VLaGe3 (#194) / DFT (r2SCAN) / cell volume per atom 19.7 Å³/atom
roquesite (copper indium sulfide) / DFT (r2SCAN) / theoretical band gap 0.36 eV [experimental value: band gap 1.5 eV (optical absorption and thermoreflectance)]